According to DFT (r2SCAN), triclinic TiNb₂Mo₆ in P1̄, #2 has an interband contribution to ε2 at 3 eV of 20 and an interband contribution to ε2 at 5 eV of 18.
At the hybrid DFT (HSE06) level, the point defect N_O in amorphous Ta₂₈.₅₇O₇₁.₄₃ (mean of the individual site values, EF at the valence band top, Δμ = 0 relative to the N₂ and O₂ molecules) (remark: this method failed its lab check; a learned potential made the glass) shows a formation energy for q = +1 of 2.67 eV, a formation energy for q = 0 of 5.11 eV and a formation energy for q = -1 of 7.06 eV.
At the r²SCAN+SOC level, triclinic ordered RhAl₀.₆₂₅Ga₀.₃₇₅ in P1, #1 (ordered P1 structure with 58% unlike-atom pairs) (remark: doubtful: it includes the strain energy of another functional's geometry) shows a ΔEf of -0.86 eV/atom.
According to DFT (r2SCAN), tetragonal ZnSnBi₂ in I4̄2d, #122 (uniaxially strained by +0.75% along [001]) has a computed energy gap of 0.00 eV.
According to B3LYP, tetragonal Sn₂ZrO₄ in P4₂/mbc, #135 has a bulk modulus B0 of 57 GPa.
At the DFT (r2SCAN) level, fluorite-type HoH₂ shows an ωp of 4.93 eV, an rms electron group velocity at EF of 7.21 ×10⁵ m/s and a ρλ of 14.7 ×10⁻¹⁶ Ω m².
At the DFT (r2SCAN) level, orthorhombic Y₃SiS₂ in Immm, #71 shows a ΔEf of -1.88 eV/atom.
At the DFT (r2SCAN) level, monoclinic Mg₂Pd₈In in C2/m, #12 shows an ωp of 4.37 eV, an rms electron group velocity at EF of 6.26 ×10⁵ m/s, a ρλ of 17.3 ×10⁻¹⁶ Ω m², a smallest principal plasma frequency of 3.51 eV, a highest plasma frequency ωp in any direction of 4.93 eV and a ρ0λ along the best axis of 14.4 ×10⁻¹⁶ Ω m².
At the r²SCAN with HSE06 band edges level, F on O's site in CaMgSi2O6 in C2/c (site 8f at 0.13 0.1 0.69, in the growth that favours it most) shows an energy of formation for net charge +1 with the electron chemical potential at the VBM of -2.97 eV, an energy of formation for net charge 0 with the electron chemical potential at the VBM of 2.64 eV and an energy of formation for net charge -1 with the electron chemical potential at the VBM of 7.13 eV.
At the DFT (r2SCAN) level, orthorhombic LaSn₂ in Cmmm, #65 shows a cell volume per atom of 29.7 Å³/atom.
According to r²SCAN+rVV10, tetragonal Tl₅Te₂Cl in I4/mcm, #140 has a bulk modulus B0 of 26 GPa.
According to DFT (r2SCAN), alpha-cristobalite SiO2 in P41212 (at 300 K) has a thermal-conductivity-weighted median phonon group velocity of 4.2 km s⁻¹.
At the r²SCAN+rVV10 level, monoclinic Zn₂AuTe₃ in Cc, #9 shows a g(EF) of 0.39 per eV per atom.
At the hybrid DFT (HSE06) level, an orthorhombic Zn₂CdTe₃(100) slab in Cmc2₁, #36 (19.7 Å thick film) shows a surface energy per unit area of 0.22 J/m^2.
According to DFT (r2SCAN), hexagonal Lu₃O in P6₃/mcm, #193 has a density of states N(E) averaged over approximately EF ± 0.2 eV of 0.838 states/eV per atom, a Hill shear modulus of 47.72 GPa, a modulus of elasticity (Hill average) of 118.5 GPa, an elastic stiffness constant C11 of 133.9 GPa, an elastic stiffness constant C12 of 57.12 GPa and an elastic stiffness constant C13 of 37.84 GPa.
According to r²SCAN+D3(BJ)-ATM, trigonal LaAg₂InO₄ in P3̄m1, #164 has a lowest q = 0 optical phonon frequency ν_opt (minus sign if imaginary) of 21.76 cm-1, a mean clamped-ion dielectric constant of 4.899 and a directionally averaged long-wavelength refractive index of 2.213.
At the DFT (r2SCAN) level, the Mössbauer hyperfine parameters of 237Np in trigonal SrPdNpO₆ in P3̄1c, #163 shows a Np Mössbauer isomer shift with respect to NpAl₂ of -61 mm/s.
According to DFT (r2SCAN), La3YO6 in Ia-3 has an average electron effective mass of 0.69 m_0.
At the hybrid DFT (HSE06) level, monoclinic RbNaCd₃O₄ in Cm, #8 shows a computed energy gap of 1.78 eV.
According to r²SCAN+rVV10, orthorhombic BaBAsS₄ in Pnma, #62 has a dE_g/dP of -33.0 meV/GPa, a computed band gap volume deformation potential of 0.96 eV and a K of 29.1 GPa.
At the DFT (r2SCAN) level, corundum-type Ga₂O₃ (under biaxial strain of -2.4% in the (101̄0) plane) shows a cell volume per atom of 9.4 Å³/atom. As measured, unstrained Ga2O3 (C2/m) has a volume of 10.44 Å³/atom (273 K, diffraction).
According to r²SCAN with HSE06 band edges, F on Se's site in Mg6SeS5 in C2/m has an unpaired-spin count for q = +1 of 0.00 and an unpaired-spin count for q = 0 of 1.
At the DFT (r2SCAN) level, monoclinic Ga₃AsS₃ in Cm, #8 shows an electron effective mass mn* (density of states) of 0.20 m_0, an effective conduction band density of states (300 K) of 2.3e+18 cm⁻³, an E_CB2 − E_CB1 of 0.55 eV, a hole effective mass mp* of 0.69 m_0, a valence-band density-of-states effective mass of 1.7 m_0 and an effective density of states in the valence band at 300 K of 5.5e+19 cm⁻³.
According to DFT (r2SCAN), rhombohedral GaCr₃HfSe₈ in R3m, #160 (at a temperature of 300 K) has a Λ_median of heat-carrying phonons of 140 nm, a thermal-conductivity-weighted median phonon group velocity of 2.2 km s⁻¹ and a median τph (heat carriers) of 57 ps.